First-principles data

Compound; Space group; Case; measured; Functional; Result
MgHgTe₂; P3m1; -; -; r²SCAN+rVV10; "50 K vibrational entropy 45.2 J/(mol K); 100 K vibrational entropy 88.8 J/(mol K); 200 K vibrational entropy 147.2 J/(mol K); 298 K vibrational entropy 184.8 J/(mol K); 600 K vibrational entropy 252.8 J/(mol K); 1000 K vibrational entropy 303.6 J/(mol K)"
Ir₃In₂Sn₂; C2/m; -; -; r²SCAN; "ΔE_hull 114 meV per atom; cohesion energy 4.83 eV/atom; electronic density of states at the Fermi level N(EF) 0.61 per eV per atom; unenhanced Sommerfeld coefficient γ 10.08 mJ/(mol K²); crystal density 12.33 g/cm3; E_form (SOC) -0.154 eV/atom"
HfMnNi₆; P6₃/mmc; -; -; r²SCAN; "ΔE_hull 58 meV per atom; cohesion energy 4.98 eV/atom; electronic density of states at the Fermi level N(EF) 0.67 per eV per atom; unenhanced Sommerfeld coefficient γ 12.64 mJ/(mol K²); crystal density 10.19 g/cm3; E_form (SOC) -0.296 eV/atom"
Ti6Pb2O; P-3m1; (10-10) surface, 5.1 Å film; -; PBEsol+DMFT; Sommerfeld coefficient γ 33.840 mJ/(mol K²)
NiPt; C2/m; -; "NiPt (P4/mmm): formation enthalpy = -19 kJ/mol (298 K, calorimetry); Pt0.5Ni0.5 (alloy, disordered fcc, Fm-3m): Sommerfeld coefficient = 12.81 mJ/(mol K²) (polycrystal, disordered, low-temperature specific heat)"; r²SCAN; "ΔE_hull 35 meV per atom; cohesion energy 5.26 eV/atom; electronic density of states at the Fermi level N(EF) 0.97 per eV per atom; unenhanced Sommerfeld coefficient γ 4.58 mJ/(mol K²); crystal density 16.04 g/cm3; E_form (SOC) -0.089 eV/atom"
TaMoO₅; P4/nmm; -; -; PBEsol+DMFT; Sommerfeld coefficient γ 14.210 mJ/(mol K²)
Y₂Sc₃Se₆; C2/m; -; -; r²SCAN; "ΔE_hull 4 meV per atom; cohesion energy 5.24 eV/atom; electronic density of states at the Fermi level N(EF) 0.47 per eV per atom; unenhanced Sommerfeld coefficient γ 12.1 mJ/(mol K²); crystal density 5.05 g/cm3"
cristobalite-type boron arsenate (BAsO4); I4̄; -; -; r²SCAN+rVV10, harmonic, at constant volume; r2SCAN harmonic phonon heat capacity at 298 K 86.4 J/(mol K)
URuGa; P6̄2m; -; Sommerfeld coefficient = 51.9 mJ/(mol K²) (ZrNiAl type, low-temperature C/T, lowest T or extrapolated to 0 K); r²SCAN; "ΔE_hull 0.0 meV per atom; cohesion energy 5.32 eV/atom; electronic density of states at the Fermi level N(EF) 0.94 per eV per atom; unenhanced Sommerfeld coefficient γ 6.69 mJ/(mol K²); crystal density 12.36 g/cm3; E_form (SOC) -0.491 eV/atom"
SrCu₂As₂; P4/nmm; -; SrCu2As2 (I4/mmm): Sommerfeld coefficient = 2.2 mJ/(mol K²) (below 3.5 K, by relaxation calorimetry, on a single crystal); r²SCAN; "ΔE_hull 0.0 meV per atom; cohesion energy 3.67 eV/atom; electronic density of states at the Fermi level N(EF) 0.33 per eV per atom; unenhanced Sommerfeld coefficient γ 3.90 mJ/(mol K²); crystal density 6.51 g/cm3"
La6Rh2C; P21/c; -; -; r²SCAN; "ΔE_hull 39 meV per atom; cohesion energy 5.13 eV/atom; electronic density of states at the Fermi level N(EF) 1.04 per eV per atom; unenhanced Sommerfeld coefficient γ 21.96 mJ/(mol K²); crystal density 6.86 g/cm3"
MgPt₃O₈; R3̄m; -; -; r²SCAN+rVV10; "ΔE_hull 155 meV per atom; cohesion energy 4.45 eV/atom; electronic density of states at the Fermi level N(EF) 0.11 per eV per atom; unenhanced Sommerfeld coefficient γ 3.1 mJ/(mol K²); crystal density 8.80 g/cm3; E_form (SOC) -0.898 eV/atom"
Zr4MnBi; Pnma; -; -; r²SCAN; "ΔE_hull 43 meV per atom; cohesion energy 4.95 eV/atom; electronic density of states at the Fermi level N(EF) 0.57 per eV per atom; unenhanced Sommerfeld coefficient γ 8.10 mJ/(mol K²); crystal density 7.89 g/cm3; E_form (SOC) -0.220 eV/atom"
Hf₂Ti₂N₃; C2/m; -; -; PBEsol+DMFT; Sommerfeld coefficient γ 8.617 mJ/(mol K²)
ScTi₅N₄; C2/m; -; -; r²SCAN, harmonic; "band-edge frequency ratio f_upper/f_lower of the first phononic bandgap calculated with r2SCAN (1 if no gap exists) 1.16; r2SCAN ZPE 69.5 meV per atom; S_vib(298 K, r2SCAN) 162 J/(mol K)"
KAuTe; P6₃/mmc; -; -; r²SCAN+rVV10; "ΔE_hull 0.0 meV per atom; cohesion energy 3.14 eV/atom; electronic density of states at the Fermi level N(EF) 0.019 per eV per atom; unenhanced Sommerfeld coefficient γ 0.15 mJ/(mol K²); crystal density 6.63 g/cm3; E_form (SOC) -0.716 eV/atom"